| Compound | Space group | expt. | Functional | Result |
|---|---|---|---|---|
| RuAl5 | Pmmm | - | PBEsol | N(E) within ~0.2 eV of EF 0.402 states/eV per atom; ħω_p (directional average) 6.677 eV; bulk resistivity × MFP, directional mean 9.711 10⁻¹⁶ Ω m² |
| K2Pb2Ge2O7 | P-3 | - | r2SCAN + spin-orbit coupling | spin-orbit-induced spin splitting in the valence band 0.00 meV; VB spin-splitting coefficient α 0.00 eV Å; spin splitting of the conduction band 0.00 meV; conduction band spin splitting parameter αc 0.00 eV Å |
| beta-lithium phosphate | - | volume = 9.72 Å³/atom (diffraction) | HSE06 | V/N 10 A^3/atom |
| cubic ScSb(100)/orthorhombic Cu2SnTe3(010) stack | - | - | r2SCAN+rVV10 | work of separation (WoS) 0.44 J/m²; minimum atom–atom distance between film and substrate 2.62 Å; work function of the film minus that of the substrate -0.24 eV |